First-principles data

tetragonal LiLaBe4C4 (P4/mmm, tetragonal), temperature: 300
functional: PET-OMat, anharmonic (SCPH), at 300 K, on a structure that the potential relaxed and DFT didn't
volume at 300 K by SCPH in a learned potential: 9.26 Å³ per atom
vibrational entropy at 300 K by SCPH in a learned potential: 133 J/(mol K)

WNiB2 (Pnma), temperature: 300
functional: PET-OMAD, anharmonic (SCPH), at 300 K, on a structure that the potential relaxed and DFT didn't
volume at 300 K by SCPH in a learned potential: 9.13 Å³ per atom
vibrational entropy at 300 K by SCPH in a learned potential: 73.6 J/(mol K)

hexagonal CsAlF4, temperature: 300
functional: PET-MAD, anharmonic (SCPH), at 300 K, on a structure that the potential relaxed and DFT didn't
volume at 300 K by SCPH in a learned potential: 16.32 Å³ per atom
vibrational entropy at 300 K by SCPH in a learned potential: 152.4 J/(mol K)
expt.: volume 16.12 Å³/atom (diffraction)

RbTlO2 (R-3m), temperature: 300
functional: PET-OMAD, anharmonic (SCPH), at 300 K (on a structure that the potential relaxed and DFT didn't)
volume at 300 K by SCPH in a learned potential: 16.91 Å³ per atom
vibrational entropy at 300 K by SCPH in a learned potential: 126.0 J/(mol K)

tetragonal BaCu2AcO5 (P4/mmm, tetragonal), temperature: 300
functional: PET-MAD, anharmonic (SCPH), at 300 K, on a structure that the potential relaxed and DFT didn't
volume at 300 K by SCPH in a learned potential: 13.98 Å³ per atom
vibrational entropy at 300 K by SCPH in a learned potential: 234.0 J/(mol K)

tetragonal Th2HgP2O2 (P42/nmc, tetragonal), temperature: 300
functional: PET-OMat, anharmonic (SCPH), at 300 K, on a structure that the potential relaxed and DFT didn't
volume at 300 K by SCPH in a learned potential: 19.81 Å³ per atom
vibrational entropy at 300 K by SCPH in a learned potential: 219.8 J/(mol K)

cubic PbCl2 (Fm-3m, cubic), temperature: 300
functional: PET-OMAD, anharmonic (SCPH), at 300 K (on a structure that the potential relaxed and DFT didn't)
volume at 300 K by SCPH in a learned potential: 28.47 Å³ per atom
vibrational entropy at 300 K by SCPH in a learned potential: 135.3 J/(mol K)
expt.: PbCl2 (Pnma): volume 25.91 Å³/atom (diffraction), standard entropy 32.5 cal/(mol K) (single crystal, 298 K, emf cell measurements)

monoclinic Ba2Cu4Zr3S10 (C2/m, monoclinic), temperature: 300
functional: PET-OMAD, anharmonic (SCPH), at 300 K (on a structure that the potential relaxed and DFT didn't)
volume at 300 K by SCPH in a learned potential: 21.88 Å³ per atom
vibrational entropy at 300 K by SCPH in a learned potential: 619 J/(mol K)